formula, space group, theory, result, experiment
silver gallium telluride, "R3m, No. 160", r²SCAN+rVV10, compression modulus 46 GPa, "AgGaTe2 (I-42d): bulk modulus 41.2 GPa (by x-ray diffraction under pressure, on a powder)"
Cs3WF8, I-42m, r²SCAN+U, net spin moment 0.1 Bohr magnetons per atom, -
Ba4Cu3SnO9, Pm-3n, HSE06, calculated Eg (direct) 2.76 eV; calculated band gap including spin-orbit coupling 2.32 eV, -
germanium, "Ia-3, No. 206", r2SCAN, shear modulus G 51 GPa; elastic modulus 122 GPa, "Ge (Fd-3m): shear modulus 54.6 GPa, Young's modulus 128 GPa"